First-principles data

orthorhombic U(PO4)F2 [Pmmn, orthorhombic] by r²SCAN+rVV10 -> calculated band gap 1.89 eV
orthorhombic Y3Si4 [Cmcm, orthorhombic] by DFT (r2SCAN) -> calculated band gap 0.00 eV
ZnxSn1−xS (x = 0.933) [F-43m, cubic], random-alloy phase by hybrid DFT (HSE06) (remark: The cell didn't keep the structure that is given, since its atoms moved up to 1.4 Å from their sites and the atoms of one kind of site moved 0.31 Å together, so its values are those of a distorted form) -> calculated band gap 1.74 eV
Na2HgSnSe3S [P1] by hybrid DFT (HSE06) -> calculated band gap 2.09 eV
HfPdAl2 [P4/mmm] by DFT (r2SCAN) -> calculated band gap 0.00 eV
MgAtBr [C2/m] by r²SCAN+rVV10 -> calculated band gap 3.24 eV
rhombohedral cadmium chloride [R-3m, rhombohedral], r2SCAN+rVV10 optimized structure by DD-RSH-CAM with spin-orbit coupling -> calculated band gap 6.58 eV [experiment: band gap = 6.4 eV (single crystal, near-normal-incidence reflectance)]
tetragonal Ta3Cr5 [P4/mmm, tetragonal] by DFT (LDA) -> calculated band gap 0.00 eV
rhombohedral Na2CaMgBr6 [R3, rhombohedral] by DFT-PBEsol -> calculated band gap 4.16 eV
Ti3Sn [Pm-3m] by MS-B86bl -> calculated band gap 0.00 eV
hexagonal HfPtGe [P-62m, hexagonal] by vdW-DF2 -> calculated band gap 0.00 eV
Ba2IrO3 [Immm] by DFT (r2SCAN) -> calculated band gap 0.00 eV
monoclinic PbZrSiO5 [C2/c, monoclinic] by hybrid DFT (HSE06) -> calculated band gap 4.68 eV
trigonal RbAgPtF6 [P312, trigonal] by hybrid DFT (HSE06) -> calculated band gap 4.33 eV
cubic Co3MnS4 [P-43m, cubic] by hybrid DFT (HSE06) -> calculated band gap 1.73 eV
orthorhombic ZrAu3 [Pmmn, orthorhombic] by WC -> calculated band gap 0.00 eV